{"compound": "OsSeS", "space_group": "Pmn21", "method": "r2SCAN", "V/N [Å3/atom]": 17.0}
{"compound": "TiMoC", "space_group": "No. 109", "method": "optB88-vdW", "V/N [Å3/atom]": 13.0}
{"compound": "CsTlO2", "space_group": "P63/mmc", "method": "r2SCAN", "V/N [Å3/atom]": 18.4}
{"compound": "YAlSi", "space_group": "P63/mmc", "measured": "YAlSi (Cmcm): volume 19.57 Å³/atom (diffraction)", "method": "r2SCAN", "V/N [Å3/atom]": 20.1}
{"compound": "MgZn(CN2)2", "space_group": "No. 166", "method": "r²SCAN+rVV10", "V/N [Å3/atom]": 10.6}
{"compound": "ZrOs", "space_group": "Pm-3m", "measured": "volume 17.37 Å³/atom (diffraction)", "method": "r2SCAN", "V/N [Å3/atom]": 17.5}
{"compound": "Lu5YNiCu3", "space_group": "No. 99", "method": "r2SCAN", "V/N [Å3/atom]": 21.1}
{"compound": "tetragonal SrWO4", "method": "LDA", "V/N [Å3/atom]": 13.7}
{"compound": "CuTiTe2", "space_group": "No. 156", "method": "r2SCAN", "V/N [Å3/atom]": 24.5}
{"compound": "ScAl2N3", "space_group": "P3m1", "method": "PET-OMAD-S (machine-learned potential)", "V/N [Å3/atom]": 11.7}
{"compound": "3C-SiC", "space_group": "F-43m", "system": "-0.8% uniaxial strain along [110]", "measured": "unstrained SiC (F-43m): volume 10.35 Å³/atom (diffraction)", "method": "GFN1-xTB (tight binding)", "V/N [Å3/atom]": 11.2}
{"compound": "LaSeF", "space_group": "No. 194", "method": "r²SCAN+D4", "V/N [Å3/atom]": 21.1}
{"compound": "KNaFeO(PO4)", "space_group": "P21/m", "method": "HSE06", "V/N [Å3/atom]": 16.2}
{"compound": "CsCl-type ScCd", "method": "PBEsol", "V/N [Å3/atom]": 21.2}
{"compound": "SrMg2N2", "space_group": "No. 164", "system": "ε_biax = -0.8% in the (0001) plane", "method": "PBEsol", "V/N [Å3/atom]": 14.1}
{"compound": "Ra2P", "space_group": "No. 62", "method": "r2SCAN", "V/N [Å3/atom]": 52.7}
{"compound": "fluorite-type PtSn2", "space_group": "No. 225", "measured": "volume 22.25 Å³/atom (diffraction)", "method": "r²SCAN+rVV10", "V/N [Å3/atom]": 22.4}
{"compound": "osbornite (TiN)", "measured": "volume 9.49 Å³/atom (diffraction)", "method": "r2SCAN", "V/N [Å3/atom]": 9.5}
{"compound": "SrCaMg4Sb4", "space_group": "No. 12", "method": "LDA", "V/N [Å3/atom]": 27.7}
{"compound": "K7LiSc8Cl16F16", "space_group": "No. 5", "method": "r2SCAN", "V/N [Å3/atom]": 21.9}
{"compound": "U(BO3)2", "space_group": "No. 12", "measured": "U(BO3)2 (C2): volume 12.88 Å³/atom (296 K, diffraction)", "method": "r²SCAN+rVV10", "V/N [Å3/atom]": 13.7}
{"compound": "PtBe", "space_group": "No. 221", "method": "r2SCAN", "V/N [Å3/atom]": 11.3}
{"compound": "zinc-blende ZnSe", "space_group": "F-43m", "measured": "volume 22.55 Å³/atom (diffraction)", "method": "PET-OMat-S (machine-learned potential)", "V/N [Å3/atom]": 23.6}
{"compound": "BaSr2HfB2O8", "space_group": "P-3m1", "method": "HSE06", "V/N [Å3/atom]": 12.3}